Simulation summary

[r²SCAN+U] CeAgP4O12 [#14]: principal EFG component V_zz at the Ag site = 4.13 ×10²¹ V/m², electric field gradient asymmetry η at the silver nucleus = 0.32
[r2SCAN meta-GGA] FeSeS [#31]: average phonon frequency of the Fe atoms = 274 1/cm, average phonon frequency of the Se atoms = 209 1/cm, average phonon frequency of the S atoms = 319 1/cm
[r2SCAN meta-GGA] FeGeOS [#29]: electron effective mass along c = 7.8 m_e, effective electron mass in the a direction = 11 m_e, m_e*[010] = 21 m_e
[r2SCAN meta-GGA] ZrPd7Ge2 (zirconium palladium germanide) [#139]: average Bader volume of Zr = 12.6 Å^3, average Bader volume of Pd = 17.6 Å^3, average Bader volume of Ge = 13.1 Å^3
[r²SCAN with HSE06 band edges] CaCuN [P42/mmc], Ca vacancy, in the growth that favours it most (remark: further charges may be stable): formation energy with the Fermi level at midgap = 4.12 eV
[HSE06 hybrid DFT] SrSn4Se2S3 [#44]: computed electronic band gap = 0.47 eV
[r2SCAN meta-GGA] Hf6IrGa2 intermetallic [#189]: average volume per atom = 19.8 Å3/atom
[r2SCAN meta-GGA] YMg2Zn4 intermetallic [#71]: unscreened free-electron (Drude) plasma energy = 5.21 eV, smallest principal value of unscreened ħω_p = 3.39 eV, first (lowest) plasmon energy = 12.65 eV, quasi-static Q_LSPR (−ε_1/ε_2) at 633 nm = 0.74, α_s (opaque sample) = 29 %, visible light transmittance of a 10 nm film = 25 %
[r2SCAN meta-GGA] Sr2SnS5 (strontium tin sulfide) [#18], (041) facet, terminated by S (out of SnS5) over Sr4S3, 2 S, SnS4 (out of SnS5) and Sn, from the bulk band edges: surface ionization potential = 5.35 eV
[r²SCAN+rVV10] spinel magnesium scandium selenide: average volume per atom = 24.6 Å3/atom
[r2SCAN meta-GGA] V3Mn2Ga2 intermetallic [#166]: V 3d partial density of states at the Fermi level per eV per V atom = 0.26, Mn 3d partial density of states at the Fermi level per eV per Mn atom = 0.17, Ga 4s partial density of states at the Fermi level per eV per Ga atom = 0.006, Ga 4p partial density of states at the Fermi level per eV per Ga atom = 0.041
[r2SCAN meta-GGA] FrTa(AsO4)2 [#12]: As–O nearest-neighbor distance = 1.63 angstrom, Ta–O nearest-neighbor distance = 1.95 angstrom, Fr–O nearest-neighbor distance = 3.20 angstrom
[r²SCAN+rVV10] TlGaBr3 [P21/c]: formation energy per atom = -0.94 eV per atom
[r²SCAN+rVV10] C12H32O22Yb2 [#2]: bandgap pressure coefficient α_P = 24.6 meV/GPa, computed hydrostatic deformation potential of the gap (dE_g/dlnV) = -0.57 eV, computed logarithmic volume derivative of the minimum direct bandgap = -0.58 eV, inverse volume compressibility = 23.3 GPa
[HSE06 hybrid DFT] CsSnIBr2 perovskite [#123]: computed electronic band gap = 0.47 eV [experimental value: CsSnIBr2 (alloy, Pm-3m): band gap = 1.62 eV (diffuse reflectance)]
[r²SCAN+rVV10] Bi16Ge16RuTe47 [#1] (remark: the magnetic order is undecided): highest magnetic moment on any atom = 0.80 μB, volume magnetization μ_0M = 0.00 T, unsigned degree of spin polarisation at E_F = 12 %, energy gain of the FM state over the most stable alternative spin configuration = 0.0 meV per magnetic atom
[r2SCAN meta-GGA] Ca4N2Te [#63]: bulk modulus B_0 = 61 GPa
[dielectric-dependent PBE0] amorphous La0.6P0.4O1.16N0.5 on 4H-SiC (remark: a learned potential made the glass): computed insulator band gap = 5.10 eV
[revTPSS] Ba3InS4Cl [I4/mcm]: average volume per atom = 28.1 Å3/atom [experimental value: volume = 27.93 Å³/atom (296 K, diffraction)]
[DFT-LDA] CaScGa intermetallic [#194]: D(E) averaged from about 0.2 eV below to about 0.2 eV above E_F = 0.262 states/eV per atom
[r²SCAN+D3] GdB6 (gadolinium hexaboride) [#221]: bulk modulus B_0 = 182 GPa [experimental value: bulk modulus = 190 GPa (single crystal, 298 K, X-ray compression)]
[optB88-vdW] ScHfN (scandium hafnium nitride) [#156]: product of resistivity and electron mean free path in the ab plane = 13.81 10⁻¹⁶ Ω m², c-axis resistivity–mean free path product = 21.39 10⁻¹⁶ Ω m²
[HSE06 hybrid DFT] GeO2 (germanium oxide) [#12], uniaxial strain ε = -0.5% along [001]: average volume per atom = 21.8 Å3/atom [experimental value: unstrained GeO2 (P42/mnm): volume = 9.23 Å³/atom (diffraction)]
[HSE06 hybrid DFT] Na3Ca2AmO6 (sodium calcium americium oxide) [#12]: computed E_g (direct) = 2.97 eV
[r²SCAN+rVV10] TcHBrCl6 [P1]: distance to the convex hull = 32 meV per atom, cohesive energy (E_coh) = 2.75 eV per atom, density = 2.77 g/cm^3
[r2SCAN meta-GGA] Tb3Co2Ge4 [C2/m]: ρ × λ (worst axis) = 48.3 ×10⁻¹⁶ Ω m²
[r2SCAN meta-GGA] SrNi4Si4 (strontium nickel silicide) [#137]: avg. Im ε_inter for λ from 800 to 2500 nm = 29
[r²SCAN+D3(BJ)-ATM] BiInSe3 (bismuth indium selenide) [#11]: formation energy per atom = -0.55 eV per atom
[r2SCAN meta-GGA] Au3Cu/GaSb (001) Schottky junction: interface energy per unit area = 0.44 J/m²
[GGA-PBEsol] In3P2As [#21]: average volume per atom = 26.3 Å3/atom
[r2SCAN meta-GGA] Fe2Ni9Pb [P4/mmm], on the lattice of Fe2Ni9Ge: S-wave velocity of the polycrystalline material = 3.208 km/s, elastic Debye temperature θ_D = 481.6 K
[r²SCAN+rVV10 with HSE06 band edges] 1L-MoSe2/PtTe2 (remark: this method failed a lab check: a barrier's change between two contacts, against spectra): n-type SBH = 0.628 eV, p-type SBH = 1.177 eV